First-principles data

HSE06 predicts that orthorhombic K3VS2Se2 (Cmm2) has a calculated band gap of 2.83 eV.
HSE06 gives monoclinic Tl2PmYSe4 (P2/m) (remark: 4f levels left out) a calculated band gap of 1.65 eV.
r2SCAN gives CoS2 (Pa-3) a calculated band gap of 0.00 eV. In the lab, CoS2 (Pa-3) shows a band gap of 0 eV (a metal, no gap).
r2SCAN predicts that orthorhombic Mg2AgZn3 (Fmmm) has a calculated band gap of 0.00 eV.
HSE06 gives trigonal In2BN2As (P3m1) a calculated band gap of 0.00 eV.
LDA gives orthorhombic TiNb2Al9 (Fmmm) (at 10 GPa) a calculated band gap of 0.00 eV.
HSE06 gives orthorhombic LiFeP3O9 (P2_12_12_1) a calculated band gap of 4.20 eV.
HSE06 gives the (11-20) surface of hexagonal ZrTiAs2 (P6_3mc) (9.2 Å film) a calculated band gap of 0.00 eV.
HSE06 predicts that orthorhombic BaSr2TiO5 (Immm) has a calculated band gap of 4.31 eV.
HISS gives the (11-20) surface of trigonal Cd2HgSSe2 (P3m1) (4.3 Å film) a calculated band gap of 2.83 eV.
PBEsol predicts that tetragonal Ti3NbRu3Co (P4mm) has a calculated band gap of 0.00 eV.
PBEsol+DMFT predicts that FeCo2Pt5 (Amm2) has a calculated band gap of 0.00 eV.
rSCAN gives C40 CrSi2 (P6222) (-3% biaxial strain in the (0001) plane, other dimensions held) a calculated band gap of 0.60 eV. When unstrained CrSi2 (P6222) is measured, the band gap is 0.36 eV (single crystal, indirect, optical).
HSE06 predicts that tetragonal CuIn2PS2 (I-4m2) has a calculated band gap of 0.98 eV.
HSE06 predicts that orthorhombic FeWO3F2 (Cmcm) has a calculated band gap of 2.46 eV.
HSE06+D3 predicts that trigonal cesium platinide (Cs2Pt) (P-3m1) has a calculated band gap of 1.82 eV.
r²SCAN+rVV10 predicts that monoclinic C7H12AlBCl6N2 (P2_1) has a calculated band gap of 3.20 eV.
HSEsol+SOC predicts that monoclinic BaCu4P2 (C2/m) has a calculated band gap of 0.00 eV.
r2SCAN predicts that trigonal AgGeIO6 (P-31c) has a calculated band gap of 0.70 eV.
HSE06 predicts that triclinic CoMn(PO4)2 (P1) has a calculated band gap of 2.09 eV.
HSE06 gives cubic rubidium auride (RbAu) (Fm-3m) a calculated band gap of 2.56 eV.
N12 predicts that tetragonal CuHg2InSe4 (I-42m) has a calculated band gap of 0.00 eV.
HSE06 predicts that monoclinic BeZnGe2As4 (Pc) has a calculated band gap of 1.08 eV.
r²SCAN-L predicts that tetragonal Pd5Ag2As (I4/mmm) (-2.25% biaxial strain in the (110) plane, other dimensions held) has a calculated band gap of 0.00 eV.
DD-RSH-CAM predicts that tetragonal Mg2SeTe (I-42d) has a calculated band gap of 3.64 eV.
HSE06 predicts that wolframite-type MgWO4 (P2/c) has a calculated band gap of 4.87 eV. In the lab, it shows a band gap of 4.06 eV (wolframite, monoclinic).
HSE06 predicts that monoclinic Ba8Ta16PoO23(PO4)16 (C2) has a calculated band gap of 2.29 eV.
r2SCAN gives SrCa(O2)2 (C2/m) a calculated band gap of 3.54 eV.
HSE06 predicts that monoclinic CaNiScO4 (P2_1/c) has a calculated band gap of 2.83 eV.
MGGAC gives fergusonite lutetium niobate (C2/c) a calculated band gap of 4.30 eV.
sX-LDA gives triclinic C52H46S4 (P-1) a calculated band gap of 2.28 eV.
PBEsol gives anatase hafnium dioxide (I4_1/amd) a calculated band gap of 4.39 eV. Experiment gives HfO2 (phase not stated) a band gap of 6.0 eV (gate dielectric).